Computed values

With r²SCAN, we obtain for V₂Ru₄SiAs (P4/mmm, tetragonal) a density of 9.56 g/cm3, an atomisation energy per atom of 5.69 eV per atom and a density of states at the Fermi level of 0.21 per eV per atom.
Calculations on the (HF)(HBr)₃(H₂O) system with counterpoise-corrected MP2/CBS with CCSD(T) correction for pairs and strains yield an Eb per molecule of 17.2 kJ mol⁻¹.
With WC, we obtain for ordered LiTa₀.₅Nb₀.₅O₃ (R-3, rhombohedral) a calculated lowest direct bandgap of 2.851 eV.
In experiments on K2SrTa2O7 (I4/mmm), the volume is 14.42 Å³/atom (diffraction). With r²SCAN, we obtain for K₂SrTa₂O₇ (I4/mmm, tetragonal) a volume per atom of 14.4 Å³/atom.
With PBE+D4, we obtain for B2 MgAg (Pm-3m, cubic) (P = 10 GPa) a density of states within about 0.2 eV of the Fermi energy of 0.268 states/eV per atom, a Fermi-surface average of vF of 13.09 10⁵ m/s, a direction-averaged Drude plasma frequency of 8.802 eV and a ⟨ρλ⟩ (orientational average) of 8.698 10⁻¹⁶ Ω m².
Calculations on SnSiO4 (Pmma) (at 4.5 GPa) with GLLB-SC yield an electron effective mass of 0.65 m₀.
With PBEsol+DMFT at 600 K, we obtain for NaCoSeCl (P4/nmm, tetragonal) (double counting: following, kelvin: 600) a magnetic-ion contribution to the states at the poorer edge of the DMFT gap (0 if there is no gap or a wide band sets it) of 0.0 %.
With r²SCAN, we obtain for BaAu2S2 (I4/mmm) a formation energy from the elements of -0.76 eV per atom.
Calculations on ZrRuH (P4/mmm) (element: H) with PET-MAD, harmonic (on a structure that the potential relaxed and DFT didn't) yield a frequency of the softest zone-centre optic mode with a machine-learning interatomic potential (negative when imaginary) of 163 cm-1, a maximum phonon frequency at Γ from a machine-learned interatomic potential (no NAC) of 1369 cm-1, a minimum phonon frequency over cell-doubling q-points with a machine-learned interatomic potential (negative values denote imaginary frequencies) of 83 cm-1, a most negative phonon frequency (MLIP, 0 if no imaginary modes) of 0 cm-1, a highest phonon wavenumber calculated with a machine-learning force field of 1505 cm-1 and an average phonon frequency from a machine-learning interatomic potential of 449 cm-1.
Calculations on RuNiAl2 (Fm-3m) with PBEsol yield a bulk modulus K of 196 GPa.
With vdW-DF2, we obtain for α-NiS a density of states within about 0.2 eV of the Fermi energy of 0.772 states/eV per atom and a Fermi-surface average of vF of 2.904 10⁵ m/s.
Calculations on Li₂CaIn (Fm-3m, cubic) with PBEsol, at 300 K with vibrations yield a mean atomic volume at T = 300 K from the PBEsol functional with lattice vibrations of 22.06 Å³/atom.
With a calculation of effective masses (r2SCAN on HSE06's structure, without spin-orbit coupling), we obtain for ordered In₀.₅Al₀.₅O (I-42d, tetragonal) an average hole effective mass (r2SCAN) of 1.12 m₀, an electron density-of-states effective mass of 1.33 m₀, an electron effective mass in the lightest direction of 0.51 m₀, a heaviest principal electron mass of 0.61 m₀, an energy separation to the next conduction band at the CBM of 1.40 eV and a hole DOS mass of 1.56 m₀.
Calculations on Bi₂ZnTiO₆ (Pm, monoclinic) with HSE06+D3 yield a net magnetization of 0.00 μB/atom.
Calculations on Cs2LiBiCl6 (Fm-3m) with PBEsol yield a formation energy from the elements of -1.66 eV per atom.
Calculations on Ti₆IrPb (Pm-3, cubic) with PBEsol with the coupling to phonons yield a Sommerfeld coefficient of 28.50 mJ/(mol K²).
With r²SCAN, we obtain for Hf₃Ru₂Pt₇ (P4/mmm, tetragonal) a density of 18.42 g/cm3, an atomisation energy per atom of 6.93 eV per atom and a density of states at the Fermi level of 0.49 per eV per atom.
With r²SCAN, we obtain for GdCuS₂ (P2₁/c, monoclinic) a rigidity modulus of 45 GPa and a modulus of elasticity in tension of 114 GPa.
Calculations on La₆OsInPb (Immm, orthorhombic) with r²SCAN yield a volume per atom of 33.1 Å³/atom.
With r²SCAN, we obtain for KH3F4 (R3) an optical permittivity ε_opt of 1.57, a lowest optical phonon frequency at Γ of 39 cm-1 and a maximum zone-center phonon frequency with LO-TO splitting of 3010 cm-1.
Calculations on Na₂PbSeBr₂ (I4/mmm, tetragonal) with r²SCAN yield an electron effective mass of 0.19 m₀.
With r2SCAN+rVV10, we obtain for BiCdSe₂Br (Pnma, orthorhombic) a net magnetization of 0.00 μB/atom.
Calculations on Sc4S3N (Pm-3m) with PBEsol (remark: doubtful: the cell and its end members may not have kept one structure) yield an enthalpy of mixing ΔH_mix from the Fm-3m end members ScS and ScN of 200.8 meV per atom.
Calculations on Pa₅Si₃ (P6₃/mcm, hexagonal) with r²SCAN yield a current spin polarization (I_maj − I_min)/(I_maj + I_min) of -5 %, a smallest principal plasma frequency of 1.86 eV, a maximum directional plasma frequency ωp,max of 3.11 eV, a resistivity scaling figure of merit ρ0 × λ of 19.4 10⁻¹⁶ Ω m², a resistivity–mean free path product along the most favorable axis of 11.9 10⁻¹⁶ Ω m² and a ρ × λ (worst-case axis) of 28.3 10⁻¹⁶ Ω m².
With r2SCAN+U, we obtain for Mg₃MoO₆ (R3, rhombohedral) a bulk modulus K of 151 GPa.
Calculations on NiPdCl₄ (P2₁/m, monoclinic) with r2SCAN+U+rVV10 yield a density of 3.79 g/cm3.
With r2SCAN+rVV10 with independent particles and r2SCAN+rVV10's gap, where absorption reaches 1 per μm, we obtain for Sr2Cd2P2Te (R-3m) an E(α = 1 μm⁻¹) of 1.43 eV.
Calculations on rutile-type RhO₂ (-1.5% equibiaxial strain in (110)) with PBEsol+SOC yield a density of states within about 0.2 eV of the Fermi energy of 0.576 states/eV per atom.
With PBEsol, we obtain for hexagonal Li3P (P63/mmc) a single-crystal elastic constant C13 of 3.73 GPa, a single-crystal elastic constant C33 of 108.0 GPa, a single-crystal elastic constant C44 of 25.82 GPa, a Poisson's ratio νH in the Hill approximation of 0.165, a polycrystalline longitudinal sound velocity of 7.726 km/s and a transverse wave speed cT in a polycrystalline solid of 4.896 km/s.
Calculations on CoPO₄·H₂O (C2/c, monoclinic) with r2SCAN+U yield a net magnetization of 0.00 μB/atom.
With HSE06, we obtain for SbBr₃ (R-3, rhombohedral) a calculated smallest direct band-gap energy Eg,dir of 3.37 eV and a calculated band gap including spin-orbit coupling of 3.20 eV.
With rVV10, we obtain for a 2D sheet of CdI2-type HfS₂ (3L) a cleavage energy Ecl of 0.40 J m-2.